Computed values

Q: What does hybrid DFT (HSE06) give for the Al 2p3/2 core level of AlAgS2 (space group P3m1)?
A: The BE relative to the VBM is 72.77 eV.

Q: What does DFT (r2SCAN) give for Ni2La3Si7 (space group Cmmm)?
A: The imaginary part of the dielectric constant due to interband transitions at 3 eV is 16 and the imaginary part of the dielectric constant due to interband transitions at 5 eV is 9.0.

Q: What does DFT (r2SCAN) give for Pd (evaluated at temperature T = 300 K)?
A: The third-order anharmonic force in classically sampled thermal configurations as a percent of the harmonic force is 18, the four-phonon percentage of the total scattering rate of heat-carrying phonons is 12 and the percentage of κ_lat carried by phonon coherences is 0.00.

Task: estimate the r2SCAN+rVV10 result for N2H8PaF7 (space group P21/c).
Answer: volume 9 Å^3/atom
When N2H8PaF7 (P21/c) is measured, the volume is 9.22 Å³/atom (100 K, diffraction).

Q: What does DFT (r2SCAN) give for BaSc2O4 (space group Cmcm)?
A: The bulk/shear modulus ratio is 1.98, the longitudinal sound velocity is 6.86 km/s, the transverse acoustic velocity is 3.77 km/s, the average acoustic velocity is 4.20 km/s, the Debye temperature is 526 K and the κL,min is 1.4 W/(m·K).

Q: What does DFT (r2SCAN) give for ThNaON (space group R-3m)?
A: The volume is 15 Å^3/atom.

Task: estimate the r2SCAN+rVV10 result for C16H24Cl4N2Pd (space group C2).
Answer: effective mass of holes in the a direction 3.8 m_e and effective hole mass parallel to b 10 m_e

Q: What does hybrid DFT (HSE06) give for the (100) face of cubic perovskite NiKF3 (outermost layer KF, subsurface NiF2, from the bulk band edges)?
A: The surface ionization energy is 6.6 eV.

Q: What does DFT (r2SCAN) give for AuPdNiSc (space group I-4m2)?
A: The Ni–Au nearest-neighbor distance is 2.77 angstrom, the Sc–Ni nearest-neighbor distance is 2.77 angstrom and the Sc–Pd nearest-neighbor distance is 2.77 angstrom.

Task: estimate the DFT (LDA) result for AlAgZr (space group P-6m2).
Answer: DOS near EF (about ±0.2 eV) 0.723 states/eV per atom and average Fermi velocity 3.500 10⁵ m/s

Task: estimate the DFT (r2SCAN) result for AlB2-type TaB2 (+2.4% [0001]/[11-20] shear strain).
Answer: DOS near EF (about ±0.2 eV) 0.320 states/eV per atom, average Fermi velocity 9.057 10⁵ m/s, E_strain 3.742 meV/atom and τ 5.271 GPa

Task: estimate the DFT (r2SCAN) result for AlCa (space group Cmcm).
Answer: average partial charge on calcium by Bader partitioning 1.31 e and average partial charge on aluminum by Bader partitioning -1.31 e